Calculated properties

| crystal | symmetry | lab value | functional | net magnetization [Bohr magnetons per atom] |
|---|---|---|---|---|
| K<sub>2</sub>Cd<sub>3</sub>Tl | P4<sub>3</sub>32 | - | DFT-r2SCAN | 0.00 |
| AgHgNO<sub>3</sub> | P2<sub>1</sub>/m | - | HSE06+D3 | 0.00 |
| GeSO<sub>3</sub>F<sub>4</sub> | C2 | - | DFT-r2SCAN | 0.00 |
| Hg<sub>3</sub>CrSe<sub>2</sub>F<sub>6</sub> | P-3m1 | - | r2SCAN+rVV10 | 0.17 |
| LiBiCr<sub>2</sub>O<sub>6</sub> | R3 | - | DFT-r2SCAN | 0.40 |
| UIr<sub>2</sub>Zn<sub>3</sub> | P6/mmm | - | DFT-PBE | 0.30 |
| Mn2CoSb | Imm2 | Mn2CoSb (F-43m): saturation moment per atom 0.98 μB (polycrystal, 5 K, SQUID) | DFT-r2SCAN | 0.00 |
| LiSc(CN<sub>2</sub>)<sub>2</sub> | P2/m | - | r2SCAN+D4 | 0.00 |
| MgIn<sub>2</sub>Se<sub>4</sub> | I-4 | - | DFT-r2SCAN | 0.00 |
| LiNi<sub>3</sub>Al<sub>4</sub> | P4/mmm | - | DFT-r2SCAN | 0.00 |
| rutile MnF<sub>2</sub> | - | - | DFT-PBE | 0.00 |
| Cs<sub>2</sub>ZrTe<sub>3</sub> | C2/m | - | DFT-PBE | 0.00 |
| ThAsS | P4/nmm | - | r2SCAN+rVV10 | 0.00 |
| Sr<sub>2</sub>InI<sub>4</sub>Br | I4/mcm | - | r2SCAN+rVV10 | 0.00 |
| MnWO4 (manganese tungstate) | F-43m | - | DFT-PBE | 0.00 |
| Ni<sub>2</sub>ScSbO<sub>6</sub> | R3 | - | DFT-r2SCAN | 0.00 |
| Ca<sub>3</sub>Mg<sub>2</sub>Cu<sub>2</sub>As<sub>4</sub> | P-3m1 | - | r2SCAN+rVV10 | 0.00 |
| Ba<sub>2</sub>NbN<sub>3</sub> | C2/c | - | DFT-r2SCAN | 0.00 |
| Pb2GaBr6Cl | P1 | - | r2SCAN+rVV10 | 0.00 |
| HgPdCl<sub>6</sub> | R-3 | - | r2SCAN+rVV10 | 0.00 |
| CsCrI3 | C2/c | - | DFT-PBE | 0.00 |